Simulation summary

At the r2SCAN0 level, FeAl₂O₄ (iron aluminate) (Fd3̄m, no. 227) shows a cell volume per atom of 9.5 Å³ per atom. As measured, it has a volume of 9.69 Å³/atom (diffraction).
According to r²SCAN, BaNi₂Al₂ (P4/nmm, no. 129) has a calculated density of 5.04 g/cm^3.
According to r2SCAN+rVV10, ordered CdSe₀.₈S₀.₂ (P3m1, no. 156) has an E_above_hull of 5 meV per atom, a cohesion energy of 2.79 eV per atom and a calculated density of 5.45 g/cm^3.
According to HSE06, KZr₂(AsO₄)₃ (R3̄c, no. 167) has a calculated Eg of 6.29 eV.
According to r²SCAN, V14CrIr (Cmmm) has a principal EFG component Vzz at the Cr site of 3.72 ×10²¹ V/m², an asymmetry parameter of the electric field gradient at Cr of 0.01, an abs(CQ) for Cr of 13.5 MHz and a max. NQR freq. (Cr) of 6.74 MHz.
At the r²SCAN level, Ta₁₄WFe (Cmmm, no. 65) shows a Ta 5d partial density of states at the Fermi level per eV per Ta atom of 0.87, a W 5d partial density of states at the Fermi level per eV per W atom of 0.62 and a Fe 3d partial density of states at the Fermi level per eV per Fe atom of 0.97.
According to r2SCAN+rVV10, Al₂Se₃ (aluminum selenide) (P3m1, no. 156) (temp. 300 K) has a κ-weighted median phonon group velocity for transport along the most conductive direction of 2.1 km/s and a median lifetime of heat-carrying phonons along the direction of highest thermal conductivity of 11 ps.
According to r2SCAN+rVV10, C₂N₃S₃ (P2₁/c, no. 14) has a dNN(C–N) of 1.32 Å and a dNN(N–S) of 1.65 Å.
At the r²SCAN level, K3Ca(PO4)2 (C2/m) shows an onset of opposite-spin states below the top of the valence band of 0.08 eV and an opposite-spin CBM relative to the overall CBM of 5.20 eV.
At the r²SCAN level, a niobium–vacancy defect pair (Nb_{Hf}–V_{Hf}) in monoclinic hafnium oxide (P2₁/c, no. 14) (remark: Nb_Hf–v_Hf can rearrange into a lower defect) shows a minimum energy found with respect to the nearest pair for charge -3 and defect–defect distance 4.54 Å of 0.75 eV.
According to r2SCAN with spin–orbit coupling, holes in AgCuGa2Te2Se2 (C2) (remark: The undoped crystal's own electrons and holes change the coefficient by 10 μV/K or more up to 10¹⁸ per cm³ at 600 K and up to 10¹⁹ at 900 K, and the second set's often at heavier doping and lower temperature too. Those values, of which some even have their sign reversed, hang on the gap, and on giving electrons and holes the same relaxation time. r2SCAN usually makes a gap too narrow. HSE06 gives these bands a gap of 1.07 eV) has a thermopower at 600 K for a doping level of 1e+18 cm⁻³ of 539 μV/K, a thermopower at 600 K for a doping level of 1e+19 cm⁻³ of 388 μV/K, a thermopower at 600 K for a doping level of 1e+20 cm⁻³ of 212 μV/K and a thermopower at 600 K for a doping level of 1e+21 cm⁻³ of 97 μV/K.
According to r²SCAN, Sc₆C₂PS₃ (C2/m, no. 12) has a cell volume per atom of 16.3 Å³ per atom.
According to HSE06, a sulfur interstitial (Sᵢ) in tetragonal silver gallium sulfide has an emission FWHM at room temperature for electron capture in charge state +1 of 0.33 eV.
At the r²SCAN level, SrMgIn₆ (P4/mmm, no. 123) shows a volume-normalised absorption cross-section of a small spherical particle in water over 400–700 nm of 13 μm²/μm³ and a volume-normalised absorption cross-section of a small spherical particle in water over 700–1350 nm of 3.5 μm²/μm³.
At the r2SCAN+U+rVV10 level, K₆Na₂MnMo₆O₂₄·12H₂O (R3̄m, no. 166) shows a calculated density of 2.88 g/cm^3 and a formation energy with respect to competing phases of 2 meV per atom.
At the HSE06 level, V₂SiO₅ (I4₁/amd, no. 141) (remark: without scattering by spins) shows a phonon thermal conductivity along a at room temperature from the BTE with HSE06 force constants of 18.27 W/m-K, a HSE06-BTE κl ∥ b at room temperature of 18.27 W/m-K, a c-axis lattice thermal conductivity at room temperature from the Boltzmann transport equation with HSE06 of 8.46 W/m-K, an average isotopically pure lattice thermal conductivity at room temperature (BTE, HSE06) of 15.02 W/m-K and a phonon thermal conductivity in the direction of highest conductivity at room temperature from HSE06 Boltzmann transport calculations of 18.27 W/m-K.
According to r²SCAN, CrTiVSe₄ (Cm, no. 8) (temp. 600 K) has a κL,a of 2.5 W/m-K, a b-direction phonon thermal conductivity kph of 3.5 W/m-K and a κL along c of 2.8 W/m-K.
At the HSE06 level, TlCuPu₂O₈ (Cmmm, no. 65) shows a calculated Eg of 0.82 eV.
According to r²SCAN, LaMn₄P₁₂ (Im3̄, no. 204) has a calculated density of 4.78 g/cm^3.
According to r²SCAN, CaYGa₄ (I4̄m2, no. 119) has a mean Bader charge on calcium atoms of 1.38 e, a mean Bader charge on yttrium atoms of 1.65 e and a mean Bader charge on gallium atoms of -0.76 e.
At the HSE06 with spin–orbit coupling level, free holes in ordered In₀.₅Ga₁.₅O₃ (Cm, no. 8) shows a thermopower at 900 K for a doping level of 1e+18 cm⁻³ of 804 μV/K, a thermopower at 900 K for a doping level of 1e+19 cm⁻³ of 605 μV/K, a thermopower at 900 K for a doping level of 1e+20 cm⁻³ of 407 μV/K and a thermopower at 900 K for a doping level of 1e+21 cm⁻³ of 213 μV/K.
At the r²SCAN level, KBOF₂ (P2₁/c, no. 14) shows an electron effective mass of 0.61 mₑ.
According to r²SCAN, Sr₂AlSbS₅ (Cmc2₁, no. 36) has a hole effective mass along a of 0.49 mₑ, a hole effective mass along the c axis of 0.95 mₑ and a b-axis hole effective mass of 10 mₑ.
According to r2SCAN+rVV10, amorphous lanthanum titanium hafnium oxide (Ti/(La+Ti+Hf) = 0.32, Hf/(La+Ti+Hf) = 0.27) (remark: a learned potential made the glass; this method failed its lab check; its conductivities tend to be low) has an Allen–Feldman κ at 100 K of 0.393 W/m-K, an Allen–Feldman κ at 150 K of 0.537 W/m-K, an Allen–Feldman κ at 200 K of 0.643 W/m-K, an Allen–Feldman κ at 250 K of 0.719 W/m-K, an Allen–Feldman κ at 400 K of 0.841 W/m-K and an Allen–Feldman κ at 500 K of 0.878 W/m-K.
At the r2SCAN+rVV10 level, C₂₆H₃₄Ag₂N₁₀O₆ (P1̄, no. 2) shows a per-atom electron population of the occupied N(2p) states of 3.9, an occupied N 2p band center relative to the valence band maximum of -4.37 eV, a per-atom electron population of the occupied H(1s) states of 0.6 and an occupied H 1s band center relative to the valence band maximum of -6.16 eV.
According to r2SCAN with HSE06 band edges, carbon replacing oxygen (C_{O}) in X1-LSO (4e position (0.29, 0.06, 0.3), grown under conditions most conducive to this defect) has a formation energy (charge +4, Fermi level at VBM) of -4.44 eV, a formation energy (charge +3, Fermi level at VBM) of -3.07 eV, a formation energy (charge +2, Fermi level at VBM) of -0.97 eV, a formation energy (charge +1, Fermi level at VBM) of 2.46 eV, a formation energy (charge -1, Fermi level at VBM) of 8.12 eV and a formation energy (charge -2, Fermi level at VBM) of 12.38 eV.
According to r²SCAN, Mg₇Zn₅ (C2/m, no. 12) has a cell volume per atom of 18.4 Å³ per atom.
At the LDA level, the (1 1 0) surface of Ta₈Ru (I4/mmm, no. 139) (20.7 Å thick layer) (remark: doubtful: it includes the strain energy of another functional's geometry) shows a γ_surf of 3.07 J/m2.
According to r²SCAN, TaNb₂Au (Cmmm, no. 65) has a mean Ta Bader volume of 17.9 Å^3, a mean Nb Bader volume of 16.5 Å^3 and a mean Au Bader volume of 20.0 Å^3.
At the r2SCAN+rVV10 and r2SCAN level, InTe (indium monotelluride) (R3m, no. 160) shows a wavenumber ν̃ of the most intense IR line of 144 cm^-1, a highest infrared intensity among the vibrational modes of 166 km/mol, a ΣI_IR of 192 km/mol and a wavenumber of the highest-lying longitudinal polar phonon of 206 cm^-1.
According to r²SCAN, ordered Ti₂Ga₂.₅Al₀.₅ (P4/m, no. 83) has a CIE 1976 lightness of 76, a CIELAB red-green coordinate a* of 2, a color parameter b* of 1 and a colour coordinate C* (CIELAB) of 2.
According to r2SCAN shifted to the HSE06 gap, AgPd(BF₄)F₂ (P1, no. 1) has an optical absorption edge at 1 μm⁻¹ (direct transitions only) of 3.10 eV, a calculated excess of the optical onset over the energy gap of 0.03 eV, an optical absorption edge at 10 μm⁻¹ (direct transitions only) of 3.13 eV, an α_dir(589 nm) of 0.00 per μm and a η_max of an ideal 0.5 μm thick solar cell (direct transitions only) of 3.5 %.